| crystal | symmetry | system | functional | remark | result | experiment |
|---|---|---|---|---|---|---|
| WTiC2 | P-4m2 | - | MACE-MPA-0 (machine-learned potential) | - | formation energy -0.1 eV/atom | - |
| Sc3PbC | Pm-3m | - | isotropic Eliashberg theory in r²SCAN | - | superconducting temperature by isotropic Eliashberg theory in r2SCAN 0.0 K | - |
| HfGe<sub>2</sub>SiO<sub>8</sub> | #6 | - | PBE | - | mean electron effective mass 0.31 m_e | - |
| ordered CsHg<sub>0.5</sub>Cd<sub>0.5</sub>F<sub>3</sub> | #225 | - | HSE06 | - | calculated least direct gap 3.73 eV | - |
| Heusler LuPd<sub>2</sub>In | - | - | PBEsol | - | density 11.54 g/cm³; states at Fermi level 0.46 per eV per atom | - |
| Ni3Si | Pm-3m | -2.4% uniaxial strain along [110] | PBEsol | - | volume 10 Å³/atom | - |
| Na<sub>2</sub>ZnSiO<sub>4</sub> | #7 | - | r2SCAN | - | volume 12 Å³/atom | volume = 12.51 Å³/atom (diffraction) |
| Pd<sub>3</sub>Be<sub>2</sub> | #139 | - | r2SCAN | - | calculated band gap 0.0 eV | - |
| ordered PtS<sub>0.5</sub>Se<sub>1.5</sub> | - | ultrathin sheet | r2SCAN | doubtful | electron affinity 4.6 eV | - |
| Li<sub>2</sub>CdBr<sub>4</sub> | #31 | - | r²SCAN+rVV10 | - | net magnetic moment 0.0 μB/atom | - |
| Pr<sub>4</sub>Mg<sub>4</sub>H | #123 | - | r2SCAN | - | volume 27 Å³/atom | - |
| PbTa<sub>2</sub>O<sub>6</sub> | #162 | - | r2SCAN | - | volume 15 Å³/atom | - |
| Li3Mn2SnAs | P4/nmm | - | r2SCAN | - | density 4.33 g/cm³; energy above competing phases 23 meV/atom; cohesive energy 2.95 eV/atom | - |
| ordered TiNI<sub>0.5</sub>Br<sub>0.5</sub> | #13 | - | r²SCAN+rVV10 | - | net magnetic moment 0.0 μB/atom | - |
| MoSeTe | #8 | ultrathin sheet, 2-layer | rev-vdW-DF2 | - | cleavage energy 0.4 J/m2 | - |
| LuHfReNi | #216 | - | r2SCAN | - | net magnetic moment 0.1 μB/atom | - |
| Mn<sub>2</sub>VO<sub>4</sub> | #12 | - | r2SCAN | - | lead of parallel spins over the best other order -33 meV per magnetic atom | - |
| ordered AlSb<sub>0.75</sub>P<sub>0.25</sub> | #215 | - | PBE | - | energy of mixing from AlSb and AlP in the F-43m structure 53.85 meV/atom | - |
| Mg<sub>2</sub>PoSe | #122 | lithium atom occupying a magnesium lattice site (Li<sub>Mg</sub>) | HSE06 | - | defect's donor level by HSE06, below the conduction-band bottom 2.33 eV | - |
| Y<sub>3</sub>NiAl<sub>3</sub>Si<sub>2</sub> | #189 | - | r2SCAN | - | volume 19 Å³/atom | - |
| 3R-MoS<sub>2</sub> | #160 | ultrathin sheet, 3-layer | PBE+D3(BJ) | - | cleavage energy 0.6 J/m2 | - |
| NbPO<sub>4</sub> | #63 | - | r2SCAN | - | density 4.61 g/cm³; energy above competing phases 180 meV/atom; cohesive energy 5.94 eV/atom | - |
| CsICl<sub>2</sub> | #166 | - | rev-vdW-DF2 | - | formation energy -1.3 eV/atom | formation enthalpy = -511 kJ/mol (powder, reaction calorimetry with aqueous silver nitrate) |
| CaC2-type BaO<sub>2</sub> | - | - | PBEsol, harmonic | - | lowest optical phonon at Γ (negative if imaginary) by PBEsol 161 cm⁻¹; highest phonon at Γ without the LO shift by PBEsol 916 cm⁻¹; lowest phonon among the waves that double the cell (negative if imaginary) by PBEsol 62 cm⁻¹; most imaginary phonon (negative, or 0 if there is none) by PBEsol 0 cm⁻¹; top of the phonon spectrum by PBEsol 920 cm⁻¹; mean phonon frequency by PBEsol 245 cm⁻¹ | highest zone-centre phonon = 843 cm⁻¹ (powder, Raman) |